Computed values

Compound  Symmetry  System  Method  Remark  Result  expt.
tetragonal AsTa  I4_1md, no. 109  -  r2SCAN meta-GGA  without LO-TO splitting  top zone-centre optical mode 259 cm-1  highest zone-centre phonon 260.9 cm⁻¹ (non-centrosymmetric body-centred tetragonal, single crystal, 300 K, polarized Raman scattering)
MgAlGaSnAs4  I-4  at 3 GPa  r2SCAN meta-GGA  -  lowest ω_opt(Γ) (< 0 if imaginary) 70.96 cm-1  -
Li4CaZn2  Cmmm  -  r2SCAN meta-GGA  -  shear modulus 12 GPa; Young's modulus of elasticity 30 GPa  -
tetragonal BiO4Ta  I4_1/a, no. 88  -  r2SCAN meta-GGA  -  position of the strongest infrared absorption band 608 cm-1; integrated IR intensity (strongest peak) 3581 km/mol; sum of infrared (IR) band intensities 7705 km/mol; highest polar longitudinal optical phonon frequency 786 cm-1  -
orthorhombic BBaO4Sb  Pnma, no. 62  -  r2SCAN meta-GGA  -  specific isochoric heat capacity cv at T = 298 K 0.376 J/(g K)  -
monoclinic GeMgN2  Cm, no. 8  antisite Ge on the N sublattice (Ge_{N}), Wyckoff position 2a (0.2, 0, 0.09)  r2SCAN with HSE06 band edges  further charges may be stable  ZPL (h⁺ capture at q = -1) 2.01 eV; Franck-Condon shift dFC for capture of a hole by a center of charge -1 0.49 eV; ⟨ħω⟩ (h⁺ capture, initial q = -1) 64 meV; lower limit on the Huang–Rhys factor for hole capture by a center of charge -1 7.7; classical barrier for nonradiative hole capture in charge state -1 1.18 eV; PL band maximum ħω_max for radiative capture of a VBM hole in charge state -1 1.52 eV  -
cubic F6Fr2MgNa  Fm-3m, no. 225  -  HSE06 hybrid DFT  -  largest absolute integrated magnetization in any F atomic sphere 0.13 Bohr magnetons; largest absolute integrated magnetization in any Fr atomic sphere 0.10 Bohr magnetons  -
triclinic C24H24N2O12  P-1, no. 2  -  r2SCAN+rVV10  -  energy above hull (E_hull) 185 meV/atom; atomization energy per atom 5.04 eV/atom; density 1.69 g cm⁻³  -
V3AsTe3  P63/m  at 300 K  r2SCAN meta-GGA  -  κ_lat (a axis) 3.2 W/m-K; b-direction phonon thermal conductivity kph 3.2 W/m-K; lattice thermal conductivity along the c axis 5.7 W/m-K  -
orthorhombic Cd3Se4Zn  Pmm2, no. 25  Al-on-Zn substitution (Al_{Zn}), substituted fraction x = 1/4  r2SCAN meta-GGA  -  a 4.248 Å; b 8.553 Å; cell length c 6.064 Å; avg. dopant–NN distance (4 neighbors) 2.436 Å; atomic volume change ΔΩ/Ω0 1.320 %  -
orthorhombic BiCd2O6P  Cmc2_1, no. 36  -  r2SCAN meta-GGA  -  atomic volume 14 A^3/atom  -
orthorhombic BrCsIRb  Imm2, no. 44  -  rVV10  doubtful: it includes the strain energy of another functional's geometry  heat of formation -1.9 eV/atom  -
tetragonal CoFeGa2  I4/mmm, no. 139  -  r2SCAN meta-GGA  -  average Fe Bader charge 0.01 e; average Co Bader charge -0.35 e; average Ga Bader charge 0.17 e  -
triclinic F5NiPd  P-1, no. 2  -  r2SCAN+U  -  me* (8° from [11−1]) 3.9 mₑ; me* (4° from [101]) 4.4 mₑ; me* (12° from [1−10]) 15 mₑ  -
tetragonal Ni2PdPt  P4/mmm, no. 123  -  HSE06 hybrid DFT  -  calculated band gap 0.0 eV  -
monoclinic N3Ti2Zr2  C2/m, no. 12  -  r2SCAN meta-GGA  -  heat of formation -1.8 eV/atom  -
Sr3Ti2O7(001) on SbI3(01-12)  -  -  r2SCAN+rVV10  -  work of separation per unit area 0.29 J/m^2; shortest distance across the interface 3.34 Å; interfacial dipole -0.64 eV  -
IrSi(010) on V2AlC(10-10)  -  -  r2SCAN+rVV10  -  work of separation per unit area 2.44 J/m^2; shortest distance across the interface 1.97 Å; contact potential difference 0.692 eV  -
Li7TaO6  R3  Hf on Ta's site  the study of a defect in DD-RSH-CAM (with r2SCAN's lattice and size correction)  -  DD-RSH-CAM donor ionization energy 5.73 eV; EA − E_VBM of the defect (DD-RSH-CAM) 2.64 eV; min(ET − EV, EC − ET) for the deepest defect level in DD-RSH-CAM 2.64 eV  -
Mg2ZnO3  Cmc21  -  r2SCAN meta-GGA  -  NLO coefficient d_powder 1.77 pm/V; maximum SHG coefficient d for parallel pump and harmonic polarizations 4.13 pm/V; Miller's delta 0.173 pm/V  -
orthorhombic AlHI  Immm, no. 71  -  DFT (PBEsol)  -  density 3.634 g cm⁻³; average nearest-neighbor distance 2.174 Å; a 4.499 Å; b 4.541 Å; cell length c 13.86 Å; mean distance between the aluminum site and the 9 closest atoms 3.049 Å  -
tetragonal HfMnPd  I4mm, no. 107  -  DFT (PBEsol)  -  bulk modulus 146 GPa  -
tetragonal GeV3  P4/mmm, no. 123  -  r2SCAN meta-GGA  -  optical absorption per unit volume of a small spherical particle in water between 400 and 700 nm 12 μm²/μm³; optical absorption per unit volume of a small spherical particle in water between 700 and 1350 nm 3.8 μm²/μm³  -
orthorhombic CuIr2Zr3  Cmmm, no. 65  -3% [001] uniaxial strain  PET-OMAD-S (machine-learned potential)  -  strain-induced change in total energy 2.544 meV/atom; uniaxial stress (+ tensile, − compressive) -1.184 GPa  -